The first ionization energy of Au is 890 kJ/mol.

In the gas phase, Hg has a first ionization energy of 1007 kJ/mol as a free atom.

Tl has a first ionization energy of 589 kJ/mol.

For Pb, the first ionization energy is 716 kJ/mol.

The element Bi has a first ionization energy of 703 kJ/mol.

What is the first ionization energy of Po? It is 812 kJ/mol.